According to perturbation theory (r²SCAN), Cu₂InAlSeS₃ (P1) has an optical dielectric constant (AMSET input) of 7.3.

According to HSE, the (1 0 0) face of CrO(SeO₄) (P1̄) (terminated by half a layer of O, with Se, O, half a layer of O and O beneath, from the bulk band edges) has a surface electron affinity of 8.49 eV.

According to r²SCAN+rVV10 with HSE06 band edges, C on O's site in CuAsO4 (C2/m) (site 4i at 0.44 0 0.14, in equilibrium with the phases into which the crystal would decompose) (remark: further charges may be stable) has an E_form at the VBM (q = +2) of 3.56 eV, an E_form at the VBM (q = +1) of 4.71 eV and an E_form at the VBM (q = 0) of 6.51 eV.

According to r²SCAN+rVV10, Rb₃Pm₂ScTe₆ (C2/m) has an atomic volume of 36.8 Å3/atom.

At the r²SCAN+rVV10 level, C12H8CdCl2N2 (C2/c) shows a formation energy relative to the convex hull of 185 meV/atom, a cohesive energy of 5.16 eV/atom and a mass density of 2.07 g cm⁻³.

According to r²SCAN+U, a neutral O vacancy in Cr2TeO6 (P42/mnm) has a ΔM_tot per vacancy of 0.00 Bohr magnetons.

At the r²SCAN level, Mg₂Rh₃Si (Cmmm) shows an average Bader volume of Mg of 5.0 Å³, an average Bader volume of Rh of 20.6 Å³ and an average Bader volume of Si of 10.9 Å³.

According to r²SCAN, Sc5Co4Ru (P4/mmm) has a plasma frequency of 2.90 eV, an RMS Fermi velocity of 4.12 ×10⁵ m/s, a ρλ of 26.3 ×10⁻¹⁶ Ω m², a plasma frequency along the direction where it is lowest of 2.23 eV, a largest principal plasma frequency of 3.19 eV and a ρλ product along the best axis of 22.6 ×10⁻¹⁶ Ω m².

According to r²SCAN+rVV10, an orthorhombic perovskite NaMgF₃ (010)/TiO₂ (101) [I4₁/amd] stack, coincidence cell 3 has a work of separation W_sep of 0.866 J m-2, a shortest film–substrate distance of 2.12 Å and a potential step due to the interface dipole of -0.891 eV.

According to r²SCAN+rVV10 with HSE06 band edges, Cmcm SrSn(010) on R-3 BaSnF6(01-12), fit 2 (remark: this method failed a lab check: a barrier's change between two metals on one substrate) has a Φ_Bn of 1.20 eV and a Φ_Bp of 6.56 eV.

At the r²SCAN shifted to the HSE06 gap level, Sr₇Zr(BO₃)₆ (R3̄) shows a direct absorption onset at α = 1 μm⁻¹ of 6.07 eV, a calculated energy difference ΔE (absorption onset minus band gap) of 0.20 eV, a direct absorption onset at α = 10 μm⁻¹ of 6.17 eV, an α at 589 nm (direct transitions only) of 0.00 per μm and a photovoltaic efficiency limit of a 0.5 μm film from direct optical transitions of 0.0 %.

According to r²SCAN+rVV10, KHgPuS₃ (Cmcm) has a valence band effective density of states N_v at room temperature of 1.1e+20 cm^-3, an energy separation to the next valence band of the same spin of 0.00 eV and an E_VBM − E_VBM(opposite spin) of 1.50 eV.

According to r²SCAN, Mg14CuSn (P-6m2) has an unscreened Drude ħω_p of 5.28 eV, a minimum Drude plasma frequency over polarization directions of 5.11 eV, an energy of the lowest-lying plasmon of 11.47 eV, a Q_LSP (−ε′/ε″) at 633 nm of 2.1, a solar absorptance of an opaque sample of 15 % and a visible light transmittance of a 10 nm film of 20 %.

According to r²SCAN+rVV10, a monoclinic Ni₃Sn₄ (201̄)/trigonal AgScSe₂ (0001) stack has a shortest film–substrate distance of 2.56 Å and a potential step due to the interface dipole of 0.777 eV.

At the TM level, the (1 0 0) face of IrCuZnGa (I4̄m2) (7.6 Å thick) (remark: doubtful: it includes the strain energy of another functional's geometry) shows a surface energy γ of 2.01 J m-2.

At the r²SCAN level, Nb₄Cr₃Ru (Pmmm) shows a CIE L* of 82, an a* value of -2, a color parameter b* of 0.00 and a CIE 1976 a,b chroma of 2.

According to r²SCAN+rVV10 with HSE06 band edges, Ag on the Hg site in Ag₂HgI₄ (P4̄2m) (chemical potential limit: equilibrium with host decomposition phases) (remark: further charges may be stable) has an E_form at the VBM (q = -1) of 1.39 eV, an E_form at the VBM (q = -2) of 4.11 eV and an E_form at the VBM (q = -3) of 5.91 eV.

At the r²SCAN level, Sc₂CuAs₂ (P6₃/mmc) shows a stiffness coefficient c11 of 200 GPa, a stiffness coefficient c12 of 87.9 GPa, a stiffness coefficient c13 of 59.5 GPa, a stiffness coefficient c33 of 131 GPa and a stiffness coefficient c44 of 63.6 GPa.

According to HSE, a defect pair of a La dopant on a Zr site and a Sc dopant on a Hf site in HfZrO₄ (Pc) (chemically ordered alloy) has a binding energy of the complex (E_F = E_v + E_g/2, isolated defects minus complex) of -0.10 eV, a binding energy of the complex (n-type limit, E_F = E_c, isolated defects minus complex) of -0.10 eV and a binding energy of the complex (neutral pair from neutral constituents, isolated defects minus complex) of 1.00 eV.

According to r²SCAN+rVV10, cubic CuCl (110) on a cubic GaP (110) substrate (remark: not checked against measurements) has a valence band offset of the film with respect to the substrate of 0.60 eV and a conduction band offset of the film with respect to the substrate of -0.28 eV.

According to r²SCAN, ZrAl₂Si (I4/mmm) has a wavelength of the dip in R(λ) of 700 nm and a reflectivity at the dip wavelength of 51 %.

According to r²SCAN, Ba₂MgZn₃Si₄ (P4̄m2) has a stiffness coefficient c11 of 106 GPa, a stiffness coefficient c12 of 42.4 GPa, a stiffness coefficient c13 of 36.9 GPa, a stiffness coefficient c33 of 112 GPa, a stiffness coefficient c44 of 55.9 GPa and a stiffness coefficient c66 of 44.0 GPa.

At the r²SCAN level, a neutral H interstitial in In₃GaAs₄ (R3m) (simulation box of 48 atoms) (remark: doubtful: the moment doesn't fit the electron count, so bands are partly filled on this k-mesh) shows a total spin magnetic moment of the cell of 0.744 Bohr magnetons and a highest spin magnetic moment among all atomic sites of 0.047 Bohr magnetons.

According to r²SCAN, Ca₂MgIr₂Sn₃ (Cm) (remark: metallic, and in good metals electrons carry most of the heat) has a bulk-to-shear modulus ratio of 1.95, a v_l of 4.02 km s⁻¹, a shear-wave speed c_s of 2.22 km s⁻¹, an average acoustic velocity of 2.47 km s⁻¹, a Debye characteristic temperature of 262 K and a minimum phonon thermal conductivity of 0.60 W/m·K.

According to vdW-DF-cx, EuGa₂Se₄ (Fddd) has a Eu spin magnetic moment m_s of 6.80 Bohr magnetons.

According to r²SCAN, PtSiSb (P2₁/c) has an atomic volume of 19.7 Å3/atom. In experiments on PtSiSb (Pbca), the volume is 18.99 Å³/atom (diffraction).

According to GGA-PBEsol, HfNbCS (P6̄m2) has a N(E) within ~0.4 eV of E_F of 0.342 states/eV per atom.

At the HSE level, EuTi₂Ir₂ (I4/mmm) shows a N(E) within ~0.2 eV of E_F of 0.604 states/eV per atom, a spin polarisation near the Fermi level of 42.29 % and a highest spin magnetic moment among all atomic sites of 6.956 Bohr magnetons.

According to r²SCAN+rVV10 with HSE06 band edges, Cl on the S site in InSb₂S₄Cl (C2/m) (4i site at (0.29, 0, 0.65), under the growth conditions most favorable for the defect) (remark: further charges may be stable) has an E_form at the VBM (q = +1) of -1.16 eV and an E_form at the VBM (q = -1) of 3.14 eV.

According to r²SCAN+rVV10, ZrS₂ (P6₃mc) has a mean net atomic charge of Zr from Bader analysis of 2.19 e and a mean net atomic charge of S from Bader analysis of -1.10 e.

According to r²SCAN, Pd₄AuSn (C2/m) has an imaginary dielectric function ε_2 (interband only) at 3 eV of 9.6 and an imaginary dielectric function ε_2 (interband only) at 5 eV of 5.6.

According to r²SCAN+rVV10 shifted to the HSE06 gap, (H₃O)Cl·H₂O (P2₁/c) has a direct absorption onset at α = 1 μm⁻¹ of 6.85 eV, a calculated energy difference ΔE (absorption onset minus band gap) of 0.10 eV, a direct absorption onset at α = 10 μm⁻¹ of 7.67 eV, an α at 589 nm (direct transitions only) of 0.00 per μm and a photovoltaic efficiency limit of a 0.5 μm film from direct optical transitions of 0.0 %.